r2SCAN's bands with HSE06's correction to the gap (with spin-orbit coupling) predicts that pyrite-type MgTe2 has a bandgap calculated with spin–orbit coupling (SOC) of 1.75 eV.
PET-OMAD-S (machine-learned potential) predicts that Nb3Sb in Pm-3n (remark: without LO-TO splitting) has a highest optical phonon frequency at Γ of 233 cm-1. As measured, it has a highest zone-centre phonon of 257 cm⁻¹ (single crystal, 283 K, Raman scattering).